- In2SeS (R3m): r²SCAN+rVV10 electron DOS mass 0.15 m_0, electron effective mass in the lightest direction 0.12 m_0, electron effective mass in the heaviest direction 0.18 m_0, energy of the next band above the CBM at the same k-point, relative to the CBM 1.86 eV, hole DOS mass 0.83 m_0, mh* along the lightest direction 0.14 m_0
- CsCoCl4 (P-1), gap: G0W0, wavelength: 589, thickness: 500: r²SCAN+rVV10 calculated Kane energy at the minimum direct band gap 0.05 eV
- Sn3SeI2Br2 (P-3m1): DFT-HSE06 calculated Eg 1.26 eV
- SnCSi2O8 (C2), -0.75% biaxial strain in the (001) plane: PBEsol0 calculated min. direct gap 5.435 eV
- rutile-type SiO2: MACE-MPA-0 (machine-learned potential) volume 8.1 Å3/atom; vs experiment: volume = 7.76 Å³/atom (diffraction)
- YAlN2 (P3m1), +3% biaxial strain in the (0001) plane, other dimensions held: DFT (LDA) calculated Eg 1.77 eV
- AgInAsCl (P3m1), +2% biaxial strain in the (0001) plane, other dimensions held: DFT-r2SCAN average distance from each atom to its closest neighbor 2.576 angstrom, minimum distance from Ag to its nearest neighbors 2.525 angstrom, maximum distance from Ag to its first-shell neighbors 2.791 angstrom
- ordered PbS0.5Se0.5, two-dimensional (2D) nanosheet, on the lattice of Sn2SSe: rev-vdW-DF2 (remark: doubtful: the k-points may have missed a band edge, or a crossing of bands) calculated min. direct gap 0.876 eV